Crystal  Space group  Case  Theory  Remark  Result  observed
ordered Cd₀.₂₅Zn₀.₇₅O  No. 8  -  LDA  -  hole mass (harmonic mean over directions) 0.236 m_e  -
BaCu₂PAs  No. 107  substitutional Si on the As site, 1 in 5  GGA-PBEsol  -  substitution energy 0.44 eV  -
Ba₂NiTiO₅  No. 194  -  r²SCAN+rVV10  -  formation energy -2.73 eV/atom  -
half-Heusler TiCoSb  -  substitutional Sn on the Sb site, 1 in 8  GGA-PBEsol  doubtful: the moment doesn't fit the electron count, so bands are partly filled on this k-mesh  net spin moment of the cell 0.630 μB; largest spin moment on one atom 0.088 μB  -
Ni₆AlSe₂  No. 119  no spin  GGA-PBE  -  density 7.14 g/cm³; cohesive energy 4.43 eV/atom; states at Fermi level 0.64 per eV per atom  -
ThZnGa  No. 187  -  r²SCAN  -  density 9.16 g/cm³; energy above competing phases 11 meV/atom; cohesive energy 3.96 eV/atom; states at Fermi level 0.75 per eV per atom  -
KMo₂F₇  No. 225  -  HSE  -  net magnetic moment 0.00 μB/atom  -
wurtzite CuI  No. 186  -  GFN1-xTB (tight binding)  -  volume 29.7 Å³/atom  volume 28.51 Å³/atom (diffraction)